At the rev-vdW-DF2 level, hcp Y (P63/mmc) shows an elastic constant C<sub>33</sub> of 85.9 GPa and an elastic constant C<sub>44</sub> of 25.0 GPa. Measurements on Y (P63/mmc) find a C33 of 76.9 GPa (295 K, measured values compiled by Hearmon) and a C44 of 24.31 GPa (hcp, single crystal, 300 K, adiabatic).
According to DD-RSH-CAM with spin-orbit coupling, K2Ce(PO4)2 (I41/amd) (on the r2SCAN structure) has a theoretical min. direct gap of 6.73 eV. Experiment gives K2Ce(PO4)2 (P21/c) a band gap of 2.46 eV (optical absorption).
According to r2SCAN+rVV10, cubic Laves phase LuIr<sub>2</sub> has a unit-cell parameter a of 7.437 angstrom. Measurements on LuIr2 (Fd-3m) find a = 7.443 Å (C15).
According to MACE-MPA-0 (machine-learned potential), Pd<sub>6</sub>Au<sub>5</sub>Al (Immm) has a minimum optical phonon frequency ω<sub>min</sub> at the Γ point (imaginary modes negative) of 51.50 cm^-1.
According to HSE06+D3, Hf2TiSe6 (P-31m) has a theoretical bandgap of 0.70 eV.
According to r2SCAN with HSE06 band edges, H<sub>i</sub> in Li<sub>2</sub>MgSi (P-43m) has an E(+1/-1) - E<sub>VBM</sub> of 0.18 eV and an E<sub>CBM</sub> - E(+1/-1) of 0.32 eV.
At the rVV10 level, zinc-blende CuCl (F-43m) shows an isotropic shear modulus of 7.10 GPa, an isotropic modulus of elasticity E of 20.4 GPa, an isotropic transverse contraction ratio of 0.436, an elastic constant C<sub>11</sub> of 58.6 GPa, an elastic constant C<sub>12</sub> of 49.8 GPa and an elastic constant C<sub>13</sub> of 49.8 GPa. When it is measured, the shear modulus is 8.9 GPa, the Young's modulus is 24.8 GPa, the Poisson's ratio is 0.396 (zincblende, Hill average from single-crystal stiffnesses, ultrasonic pulse), the C11 is 45.4 GPa (single crystal, 300 K) and the C12 is 36.3 GPa (sphalerite).
At the hybrid DFT (HSE06) level, NaSbF4 (P21/c) shows an optical dielectric constant of 2.40, a refr. index of 1.55, a birefringence of 0.080, a below-gap reflectance of 0.046 and an electronic polarizability α<sub>e</sub> of 6.67 Å³ per formula unit.